Simulation summary

| crystal | symmetry | theory | average volume per atom [A^3/atom] | expt. |
|---|---|---|---|---|
| W2Ni6MgZn3 | I4mm | GGA-PBEsol | 12.3 | - |
| NaGdHgF6 | P3 | r²SCAN | 12.7 | - |
| Sn3GeO8 | R-3 | PET-OMat-S (machine-learned potential) | 10.9 | - |
| CeIrSiH | P4/nmm | r²SCAN | 16.0 | - |
| Ca2Ir3CuSi4 | P-4m2 | r²SCAN | 16.7 | - |
| ZnGa2SnN4 | Pc | r2SCAN+rVV10 | 12.3 | - |
| Ti2TaPt | Ama2 | r²SCAN | 16.2 | - |
| NaV2O5 | Pmn21 | r2SCAN+U | 12.2 | volume 12.25 Å³/atom (diffraction) |
| GaAlBSb3 | Cm | r²SCAN | 25.1 | - |
| NiCuP4 | P2/m | r²SCAN | 14.5 | - |
| Ta2VMo3 | P4/mmm | r²SCAN | 15.9 | - |
| Li6TeO6 (lithium orthotellurate) | R-3 | GGA-PBEsol | 8.8 | volume 9.70 Å³/atom (diffraction) |